Calculated properties

crystal, symmetry, case, functional, remark, result, experiment
Ba₂AuGeSi₂, Fmmm, -, DFT-r2SCAN, -, B_0 59 GPa, -
Y₃Sc₃Al₂N₈, R3m, "under uniaxial strain of +1.5% in the [11̄00] direction, other dimensions fixed", DFT-HSE06, -, average nearest-neighbor distance ⟨d_NN⟩ 2.254 Å; minimum first-shell coordination distance d_min of N 2.167 Å; longest N bond length in the first coordination shell 2.374 Å, -
La₂Cu₂Zn₁₅, R3̄m, -, DFT-r2SCAN, -, average atomic basin volume of lanthanum from Bader analysis 22.2 Å³; average atomic basin volume of copper from Bader analysis 14.7 Å³; average atomic basin volume of zinc from Bader analysis 15.4 Å³, -
RbNiTc₂O₈, C2/m, -, r2SCAN+U, -, plasma energy 0.55 eV; r.m.s. Fermi speed 0.96 ×10⁵ m/s; ρ_0λ product 170 ×10⁻¹⁶ Ω m²; lowest Drude plasma frequency 0.17 eV; highest plasma frequency ω_p in any direction 0.80 eV; resistivity scaling figure of merit ρλ for the best axis 84.7 ×10⁻¹⁶ Ω m², -
orthorhombic Ti₃Sn, -, -, DFT-r2SCAN, -, ΔE_f -0.34 eV/atom, -
Sr₂CuZrSe₅, Cmc2₁, -, r2SCAN+rVV10, -, principal component of the electric field gradient at the copper site -2.25 ×10²¹ V/m²; η_Q(Cu) 0.49; magnitude of e²qQ/h at the Cu site 12.0 MHz; highest zero-field quadrupole resonance frequency of the Cu nuclei 6.22 MHz; principal component of the electric field gradient at the zirconium site -4.75 ×10²¹ V/m²; η_Q(Zr) 0.21, -
FeZrF₆, P1̄, -, r2SCAN+U, -, second-order elastic constant C44 27.6 GPa; second-order elastic constant C55 24.4 GPa; second-order elastic constant C66 16.6 GPa; second-order elastic constant C14 16.9 GPa; second-order elastic constant C15 -6.9 GPa; second-order elastic constant C16 -4.8 GPa, -
BaCa₂S₃, Immm, -, DFT-PBEsol, -, crystal density 3.270 g/cc; average nearest-neighbor distance ⟨d_NN⟩ 2.800 Å; a-axis lattice constant 4.114 Å; lattice parameter b 5.469 Å; c lattice constant 14.16 Å; average nearest-neighbor distance at the 5-coordinate Ca site 2.729 Å, -
SnHPO₄, P2₁/c, "N atom occupying an O lattice site (N_O), 4e (0.49, 0.08, 0.77), μ_i from equilibrium with the host's decomposition phases", r2SCAN+rVV10 with HSE06 band edges, further charges may be stable, E_form at the VBM (q = 0) 1.64 eV; E_form at the VBM (q = -1) 3.11 eV, -
Y₂RhSn, P2₁/m, -, DFT-r2SCAN, -, second-order elastic constant C44 42.3 GPa; second-order elastic constant C55 33.7 GPa; second-order elastic constant C66 30.2 GPa; second-order elastic constant C15 -6.1 GPa; second-order elastic constant C25 6.4 GPa; second-order elastic constant C35 7.1 GPa, -
RuNi₃Al₄, Im3̄m, -, DFT-PBEsol, -, lowest zone-center optical phonon frequency (negative if imaginary) 116.4 cm⁻¹; dimensionless electron–phonon coupling λ_el-ph 0.256; electron mean free path at room temperature 9.353 nm, -
Hf₃Co₂In₃, P6̄2m, -, DFT-r2SCAN, -, net spin moment 0.00 μB per atom, -
CaCu6Ga12, R-3m, -, DFT-r2SCAN, -, maximum ρλ over the transport axes 22.8 ×10⁻¹⁶ Ω m², -
amorphous Zn42Ga30Sn14W14 oxide, -, -, r2SCAN+rVV10, a learned potential made the glass, "constant-volume specific heat (harmonic approximation, 500 K) 0.493 J g⁻¹ K⁻¹; constant-volume specific heat (harmonic approximation, 600 K) 0.510 J g⁻¹ K⁻¹", -
Ag₂WSe₄, I4̄2m, -, r2SCAN+rVV10, -, energy above the convex hull 94 meV atom⁻¹; energy of cohesion 3.88 eV/atom; crystal density 6.38 g/cc; formation energy with SOC -0.223 eV/atom, -
Ge9C, R3m, +0.8% uniaxial strain along [0001], DFT (LDA), -, mean density of states in a window of roughly ±0.2 eV centred on E_F 0.076 states/eV per atom, -
double perovskite Sr₂YbRuO₆, -, -, DFT-HSE06, -, theoretical lowest direct bandgap 2.75 eV, -
NbFe₂, Fd3̄m, in the unit cell of LuFe₂, r2SCAN+rVV10, -, mean density of states in a window of roughly ±0.2 eV centred on E_F 1.070 states/eV per atom; near-E_F spin polarization 45.97 %; highest spin moment of any atom 2.572 μB, -
Mg₂InAl, I4/mmm, -, DFT-r2SCAN, -, plasma energy 9.19 eV; r.m.s. Fermi speed 13.7 ×10⁵ m/s; ρ_0λ product 8.20 ×10⁻¹⁶ Ω m²; lowest Drude plasma frequency 8.46 eV; highest plasma frequency ω_p in any direction 9.53 eV; resistivity scaling figure of merit ρλ for the best axis 7.67 ×10⁻¹⁶ Ω m², -
1T-NbTe₂, P3̄m1, -, vdW-DF-cx, -, mean atomic volume 26.2 A^3/atom, NbTe2 (C2/m): volume 26.20 Å³/atom (diffraction)
Rh₇Al, Fm3̄m, -, DFT-r2SCAN, -, mean atomic volume 13.7 A^3/atom, -
Ba2MgBi2, Cmc21, V on Mg's site, DFT-HSE06, -, (0/-1) CTL above the VBM 0.95 eV; (0/-1) CTL below the CBM 0.00 eV, -
Ca₂NiAuN, P4/mmm, -, DFT-HSE06, -, Hill-averaged shear modulus G_H 41.60 GPa; VRH Young's modulus 106.1 GPa; elastic modulus C11 133.0 GPa; elastic modulus C12 31.12 GPa; elastic modulus C13 47.66 GPa; elastic modulus C33 211.9 GPa, -
Fm-3m Pd(110) on P213 RuSi(110), -, -, r2SCAN+rVV10, this method failed a lab check: work of separation, work of interfacial separation 4.48 J m-2, -
Li₂MgBr₄, Cmmm, -, DFT-r2SCAN, -, B_0 22 GPa, -
IrAuSn₄, P4/mmm, -, DFT-r2SCAN, -, maximum ρλ over the transport axes 18.1 ×10⁻¹⁶ Ω m², -
V₆Mo₅Pd, Immm, -, DFT-r2SCAN, -, second-order elastic constant C44 64.0 GPa; second-order elastic constant C55 138 GPa; second-order elastic constant C66 71.9 GPa, -
SrCaPb₂Se₄, Imma, -, DFT-r2SCAN, -, ΔE_f -1.49 eV/atom, -
Bi₆FeNb₃O₁₈, P1, -, r2SCAN+U and HSE06, -, electronic dielectric constant 5.54; ε_0 − ε_∞ 54.5; refractive index 2.35; double refraction 0.075; reflectivity below the band gap 0.163; electronic polarizability 55.1 Å³ per formula unit, -
Sc₂CoRhGa₄, Amm2, -, DFT-r2SCAN, -, principal component of the electric field gradient at the cobalt site 2.79 ×10²¹ V/m²; η_Q(Co) 0.10; magnitude of e²qQ/h at the Co site 28.4 MHz; highest zero-field quadrupole resonance frequency of the Co nuclei 6.08 MHz; principal component of the electric field gradient at the rhodium site -3.36 ×10²¹ V/m²; η_Q(Rh) 0.67, -
Ti2CO2, C2/m, -, r2SCAN+rVV10, -, maximum on-site magnetic moment 0.48 μB; magnetic polarization J 0.02 T; absolute spin polarisation at the Fermi level 1 %; ferromagnetic stabilization energy relative to the lowest competing magnetic order -8 meV per magnetic atom, -
karrooite (MgTi₂O₅), Cmcm, -, DD-r2SCANH, -, theoretical bandgap 5.28 eV, band gap 3.4 eV (pseudobrookite)